Simulation summary

BaCaAl2Si2 (P-6m2)
functional: PBEsol with the coupling to phonons
Sommerfeld coefficient: 6.86 mJ/(mol K²)

ScHfFe3Ga (P-3m1)
functional: r2SCAN
mass density: 8.55 g cm⁻³
decomposition energy ΔEd (compound minus competing phases): 31 meV per atom
energy of cohesion: 4.86 eV/atom
DOS at the Fermi level: 0.39 per eV per atom

Rb2FeF6 (I4/mmm)
functional: r2SCAN
net spin moment: 0.4 μB per atom

CoF2 (P-3m1)
functional: r2SCAN+rVV10
remark: the magnetic order is undecided
highest magnetic moment on any atom: 2.62 μ_B
μ_0M_s: 0.00 T
energy gain of the FM state over the most stable alternative spin configuration: 0.0 meV per magnetic atom
experiment: CoF2 (rutile, P42/mnm): ordered moment = 2.57 μB (powder, for Co, neutron diffraction)